First-principles data

Within GGA-PBEsol, GeSi3O8 [C2] (-1% biaxial strain in the (001) plane) is found to have an average electron effective mass of 0.61 m_0. ordered Ga0.25Al0.75N [No. 115] (under biaxial strain of -3.6% in the (110) plane, other dimensions fixed) was studied in r²SCAN, where its average electron effective mass equals 0.37 m_0. Within PBE+D4, antiperovskite Ca3NSb (-2% equibiaxial strain in (111)) (remark: doubtful: the gap is so narrow that the bands may be inverted) is found to have an average electron effective mass of 0.12 m_0. Experiment gives unstrained GaAs (zinc blende, F-43m) an electron mass of 0.067 m_e (literature value). Within PBE+D3, gallium(III) arsenide (+1.5% shear, axes [110] and [001]) (remark: doubtful: the gap is so narrow that the bands may be inverted) is found to have an average electron effective mass of 0.02 m_0. Within WC, ordered AlAs0.75P0.25 [No. 215] is found to have an average electron effective mass of 0.30 m_0. rock-salt SrTe [Fm-3m] (+1.6% biaxial strain in the (001) plane) was studied in GLLB-SC (remark: doubtful), where its average electron effective mass equals 0.37 m_0. Within DFT-LDA, ordered AlSb0.25As0.75 [No. 215] is found to have an average electron effective mass of 0.17 m_0. BaAl2Te4 [I422] was studied in r²SCAN+rVV10, where its average electron effective mass equals 0.33 m_0. In the lab, In2O3 (Ia-3) shows an electron mass of 0.3 m_e (density-of-states). indium(III) oxide [No. 12] was studied in r²SCAN, where its average electron effective mass equals 0.19 m_0. Within GGA-PBEsol, Al3P2Sb [No. 119] (under biaxial strain of +1.6% in the (001) plane, other dimensions fixed) is found to have an average electron effective mass of 0.34 m_0. 3R-zirconium dichloride was studied in r²SCAN, without spin-orbit coupling, where its average electron effective mass equals 0.78 m_0. Within GGA-PBE, ordered Cd0.75Mg0.25S [No. 115] is found to have an average electron effective mass of 0.16 m_0. Sr2CaWO6 [No. 87] was studied in r²SCAN, where its average electron effective mass equals 1.03 m_0. ScCu2InO4 [No. 12] (-3% equibiaxial strain in (010)) was studied in DFT-LDA, where its average electron effective mass equals 0.51 m_0. As measured, SnO2 (P42/mnm) at ambient pressure has an electron mass of 0.3 m_e (density-of-states). rutile stannic oxide (P = 1.5 GPa) was studied in GGA-PBE, where its average electron effective mass equals 0.19 m_0. ordered In0.5Al0.5P [No. 156] (-0.8% equibiaxial strain in (0001)) was studied in PBE+SOC, where its average electron effective mass equals 0.38 m_0. NaAlSSe [R3m] was studied in GGA-PBE, where its average electron effective mass equals 0.38 m_0. Within GGA-PBEsol, boron suboxide [No. 166] (-3% equibiaxial strain in (0001)) is found to have an average electron effective mass of 0.33 m_0. Measurements on AlAs (F-43m) find an electron mass of 0.35 m_e (density-of-states, approximate). zinc-blende AlAs [F-43m] was studied in r²SCAN, where its average electron effective mass equals 0.31 m_0. Within r²SCAN, indium selenoiodide [No. 62] is found to have an average electron effective mass of 0.25 m_0. Within GGA-PBE, AlB2N2P [No. 119] (+1.2% equibiaxial strain in (001)) is found to have an average electron effective mass of 0.37 m_0. Within GGA-PBEsol, Al3As2Sb [No. 156] (at the lattice parameters of Ga3As2Sb) is found to have an average electron effective mass of 0.33 m_0. Experimentally, unstrained ZnSe (F-43m) has an electron mass of 0.16 m_e (zone-centre band edge, estimated for 0 K). Within rSCAN, zinc-blende ZnSe [F-43m] (+2% uniaxial strain along [001], other dimensions held) is found to have an average electron effective mass of 0.12 m_0. LiMgAs [F-43m] was studied in LDA+SOC, where its average electron effective mass equals 0.30 m_0. Rb2O [P-3m1] was studied in r²SCAN, where its average electron effective mass equals 0.39 m_0. Within GGA-PBEsol, indium oxyfluoride [No. 166] is found to have an average electron effective mass of 0.20 m_0. Within r²SCAN, CdP2O6 [P-31m] (on the lattice of CdAs2O6) is found to have an average electron effective mass of 0.29 m_0. Ca2ThAs2Br2 [No. 166] (carriers: electrons) was studied in HSE06 with spin-orbit coupling where it matters, where its average electron effective mass equals 0.54 m_0. Within r²SCAN+rVV10, NaGeAs [No. 160] is found to have an average electron effective mass of 0.27 m_0. Measurements on unstrained GaP (zincblende, F-43m) find an electron mass of 0.35 m_e (X minimum). Within GGA-PBEsol, gallium(III) phosphide (-1.5% equibiaxial strain in (001)) is found to have an average electron effective mass of 0.31 m_0. As measured, unstrained ZnS (P63mc) has an electron mass of 0.28 m_e (experimental value quoted from Madelung's 1992 compilation). 2H-zinc sulphide (under biaxial strain of -3% in the (0001) plane, other dimensions fixed) was studied in GGA-PBEsol, where its average electron effective mass equals 0.18 m_0. Within DFT-LDA, rock-salt rubidium fluoride [No. 225] is found to have an average electron effective mass of 0.45 m_0.